{"formula": "tetragonal AgThSbO", "sg": "P4/nmm, #129", "xc": "DFT (r2SCAN)", "mass per unit volume [g/cc]": 9.65, "energy above the lowest-energy combination of other phases [meV per atom]": 24, "cohesive energy Ec [eV atom⁻¹]": 5.45}
{"formula": "monoclinic PtGeO₄", "sg": "P2/m, #10", "xc": "GW (G0W0@r2SCAN)", "calculated Eg [eV]": 0.71}
{"formula": "α-Ti", "sg": "P63/mmc", "xc": "PET-MAD-S 1.6 (machine-learned potential)", "volume [Å³/atom]": 17.4, "experiment": "volume = 17.64 Å³/atom (diffraction)"}
{"formula": "monoclinic Al₄RuOs", "sg": "C2/m, #12", "xc": "PET-MAD-S 1.6+D3(BJ) (machine-learned potential)", "remark": "without LO-TO splitting", "highest optical phonon frequency at Γ [cm⁻¹]": 465}
{"formula": "alpha-WP₂", "case": "(100)-oriented surface, 14.9 Å slab", "xc": "DFT (PBE)", "work function Φ [eV]": 4.64}
{"formula": "vacancy-ordered double perovskite Cs₂TeI₆", "xc": "WC", "calculated Eg [eV]": 1.25, "experiment": "band gap = 1.5 eV (powder, 300 K, UV-vis absorption)"}
{"formula": "rhombohedral SnCdTe₃", "sg": "R3m, #160", "case": "(112̄0)-oriented surface, 8.7 Å slab", "xc": "PET-OMat-S (machine-learned potential)", "γ_surf [J/m²]": -0.01}
{"formula": "rock-salt LiCl", "case": "+3% biaxial strain parallel to (110)", "xc": "HSE06@PBE", "calculated Eg [eV]": 7.35, "experiment": "unstrained LiCl (NaCl structure, Fm-3m): band gap = 9.4 eV"}
{"formula": "elpasolite LaLiCs₂Cl₆", "xc": "DFT (PBEsol)", "mass per unit volume [g/cc]": 3.49, "experiment": "LaLiCs2Cl6 (elpasolite, Fm-3m): density = 3.3 g/cm³ (single crystal, Ce-doped)"}
{"formula": "tetragonal NiLi₃O₃", "sg": "P4₂/mnm, #136", "xc": "DFT (r2SCAN)", "remark": "the magnetic order is undecided", "highest magnetic moment on any atom [Bohr magnetons]": 0.76, "saturation magnetisation μ_0M_s [T]": 0.00, "E(lowest non-FM order) − E(FM) [meV per magnetic atom]": 0.0}
{"formula": "tetragonal PbTiO3", "sg": "P4mm", "case": "neutral O vacancy (1-fold site), 30-atom cell", "xc": "DFT-LDA", "calculated largest energy gap near the Fermi level [eV]": 1.274, "calculated energy gap between occupied and unoccupied states [eV]": 0.123}
{"formula": "tetragonal BInN₂", "sg": "I4̄2d, #122", "xc": "PET-OMat-S (machine-learned potential)", "remark": "without LO-TO splitting", "highest optical phonon frequency at Γ [cm⁻¹]": 799}
{"formula": "chalcopyrite CdSiAs₂", "xc": "DFT (r2SCAN)", "mass per unit volume [g/cc]": 5.04, "energy above the lowest-energy combination of other phases [meV per atom]": -51, "cohesive energy Ec [eV atom⁻¹]": 3.07, "experiment": "density = 5.117 g/cm³ (chalcopyrite, X-ray)"}
{"formula": "PtS₂", "case": "2D sheet, isotropic in-plane strain of +2%", "xc": "DFT (PBE)", "ionization potential (IP) [eV]": 6.33}
{"formula": "rhombohedral GdOI", "sg": "R3̄m, #166", "xc": "r2SCAN+rVV10", "formation energy per atom [eV atom⁻¹]": -2.90}
{"formula": "Ca2Au2Ge", "sg": "C2/c", "xc": "DFT (r2SCAN)", "compression modulus [GPa]": 65}